{"formula": "Cs₂PuAs₂O₆", "sg": "C2/m", "xc": "hybrid DFT (HSE06)", "calculated band gap [eV]": 2.63}
{"formula": "K₂SeI₂Br₄", "sg": "I4/m", "xc": "r2SCAN+rVV10", "calculated band gap [eV]": 1.75}
{"formula": "Ti3Si4C7", "sg": "R3m", "case": "+2.4% biaxial strain in the (0001) plane", "xc": "DFT (r2SCAN)", "calculated band gap [eV]": 1.19}
{"formula": "LuScTe₂BrCl", "sg": "Pmm2", "case": "(001) biaxial strain, ε_∥ = +3%, ε_⊥ = 0", "xc": "DFT (LDA)", "calculated band gap [eV]": 0.49}
{"formula": "SnSTe", "sg": "R-3m", "case": "constrained to the TiSTe lattice", "xc": "PBEsol+SOC", "calculated band gap [eV]": 0.00}
{"formula": "Ba2GeS4", "sg": "P21/m", "xc": "hybrid DFT (HSE06)", "calculated band gap [eV]": 3.49}
{"formula": "Li(NH₃)Cl", "sg": "Cmc2₁", "xc": "hybrid DFT (HSE06)", "calculated band gap [eV]": 6.57}
{"formula": "Li₂BiSbO₆", "sg": "C2", "xc": "hybrid DFT (HSE06)", "calculated band gap [eV]": 3.39}
{"formula": "Hf8Ti2FeSb5", "sg": "I422", "xc": "DFT (r2SCAN)", "calculated band gap [eV]": 0.00}
{"formula": "C14H12Br2S3", "sg": "P21212", "xc": "r2SCAN+rVV10", "calculated band gap [eV]": 3.64}
{"formula": "LaAgCdF6", "sg": "P42nm", "xc": "hybrid DFT (HSE06)", "calculated band gap [eV]": 4.23}
{"formula": "HfSTe", "sg": "Aem2", "case": "+2.25% shear strain between [001] and [010]", "xc": "HSE06+D3(BJ)", "remark": "doubtful", "calculated band gap [eV]": 0.27}
{"formula": "Sc₂RhPuO₈", "sg": "Cmmm", "xc": "hybrid DFT (HSE06)", "calculated band gap [eV]": 1.51}
{"formula": "HfW₂O₈", "sg": "P-3m1", "case": "(0001) in-plane biaxial strain of +0.8%", "xc": "LDA+SOC", "calculated band gap [eV]": 3.48}
{"formula": "Mg₆SeS₅", "sg": "C2/m", "xc": "hybrid DFT (HSE06)", "calculated band gap [eV]": 3.53}
{"formula": "ThTl₂Po₃", "sg": "C2/m", "xc": "r2SCAN+rVV10", "calculated band gap [eV]": 1.41}
{"formula": "Mg₁₂CuIn₃", "sg": "P4/mmm", "xc": "DFT (r2SCAN)", "calculated band gap [eV]": 0.00}
{"formula": "Hf₃InP", "sg": "Cmcm", "case": "+2.4% [010] uniaxial strain", "xc": "hybrid DFT (HSE06)", "calculated band gap [eV]": 0.00}
{"formula": "InRhI₆", "sg": "C2", "xc": "r2SCAN+rVV10", "calculated band gap [eV]": 1.39}
{"formula": "SrPb₅Te₆", "sg": "C2/m", "xc": "revPBE0", "calculated band gap [eV]": 2.19}
{"formula": "Fe3Pd5", "sg": "P4/mmm", "case": "-1.6% uniaxial strain along [100]", "xc": "PBEsol+DMFT", "calculated band gap [eV]": 0.00}
{"formula": "BaCaAg", "sg": "Pmm2", "xc": "DFT (r2SCAN)", "calculated band gap [eV]": 0.00}
{"formula": "KPd4Se2F4", "sg": "P-42m", "xc": "DFT (r2SCAN)", "calculated band gap [eV]": 0.00}
{"formula": "Ni₃Pt", "sg": "Cmcm", "xc": "hybrid DFT (HSE06)", "calculated band gap [eV]": 0.00}
{"formula": "NaIn₇Nb₈F₄₈", "sg": "R-3", "xc": "hybrid DFT (HSE06)", "calculated band gap [eV]": 3.75}
{"formula": "CaMg₂N₂", "sg": "P-3m1", "xc": "hybrid DFT (HSE06)", "calculated band gap [eV]": 3.25, "experiment": "band gap = 3.2 eV (trigonal P-3m1, powder, 300 K, diffuse reflectance)"}
{"formula": "MgCu2TiTe4", "sg": "Fmm2", "xc": "PBE0", "calculated band gap [eV]": 2.03}
{"formula": "CaSn₂S₃", "sg": "P-3m1", "case": "at 4.5 GPa", "xc": "DFT (LDA)", "calculated band gap [eV]": 0.24}
{"formula": "ZrSn₄S₂Se₈", "sg": "Cm", "xc": "HSE06+D3(BJ)", "calculated band gap [eV]": 0.83}
{"formula": "RbYTe4", "sg": "P4/nbm", "xc": "hybrid DFT (HSE06)", "calculated band gap [eV]": 0.69}
{"formula": "CaLaAgSn", "sg": "F-43m", "xc": "DFT (r2SCAN)", "calculated band gap [eV]": 0.00}
{"formula": "Ta₂Rh₂Pt", "sg": "C2/m", "xc": "DFT (r2SCAN)", "calculated band gap [eV]": 0.00}